| formula | symmetry | functional | remark | formation energy [eV atom⁻¹] | observed |
|---|---|---|---|---|---|
| ordered MgTe0.75S0.25 | Pmm2, orthorhombic | r2SCAN+rVV10 | - | -1.15 | - |
| PON (phosphorus oxynitride) | C2, monoclinic | GGA-PBE | - | -1.01 | PON (alloy, I-42d): formation enthalpy = -371.7 kJ/mol (298 K, high-temperature solution calorimetry in sodium molybdate melt) |
| Pb2OF2 | P42/nmc, tetragonal | r2SCAN+rVV10 | - | -2.06 | - |
| ordered Ni2Ge0.5Si0.5 | Pnma, orthorhombic | r²SCAN | - | -0.40 | - |
| CsPbCl3 (cesium lead chloride) | Pnma, orthorhombic | MS2 | doubtful: it includes the strain energy of another functional's geometry | -1.57 | - |
| double perovskite RhZnLa2O6 | - | r²SCAN | - | -2.50 | - |
| KNiF4 | R-3 | r2SCAN+U | - | -2.31 | - |
| antiperovskite lithium oxybromide | Pm-3m, cubic | r2SCAN+D4 | - | -1.87 | - |